Task: estimate the DFT (r2SCAN) result for Na2PbZnF8 [Cmmm].
Answer: m*_h,a 2.4 m_0 and m_h* along c 11 m_0

In the lab, MoWS2Se2 (alloy, P63/mmc) shows an optical gap of 1.74 eV (nanostructure, UV-Vis absorbance).
Task: estimate the r²SCAN+D3(BJ) result for MoWS2Se2 [P2/m].
Answer: theoretical bandgap energy 1.0 eV

Task: estimate the r²SCAN+U result for Ca₂LaCu₂GaO₇ [P1, triclinic].
Answer: theoretical smallest direct band-gap energy E_g,dir 1.54 eV

Q: What does DFT (r2SCAN) give for ZrTi₂Ga₂ [P4/mbm, tetragonal]?
A: The mean Bader atomic volume of zirconium is 19.2 Å³, the mean Bader atomic volume of titanium is 12.8 Å³ and the mean Bader atomic volume of gallium is 21.3 Å³.

Q: What does DFT (r2SCAN) give for Ba₃Cr₂H₁₂ [P-3m1, trigonal]?
A: The net spin moment is 0.0 μB/atom.

Task: estimate the DFT (r2SCAN) result for Zr₃N [R-3c, rhombohedral].
Answer: electronic DOS at the Fermi energy 0.78 per eV per atom

Task: estimate the DFT (r2SCAN) result for HfV3MoOs [R3m].
Answer: rigidity modulus 90 GPa and modulus of elasticity in tension 238 GPa

Task: estimate the DFT (r2SCAN) result for BaAgSeF [P4/nmm, tetragonal].
Answer: mean phonon frequency ⟨ω⟩ for Ag atoms 66 cm-1, mean phonon frequency ⟨ω⟩ for Ba atoms 97 cm-1, mean phonon frequency ⟨ω⟩ for Se atoms 122 cm-1 and mean phonon frequency ⟨ω⟩ for F atoms 223 cm-1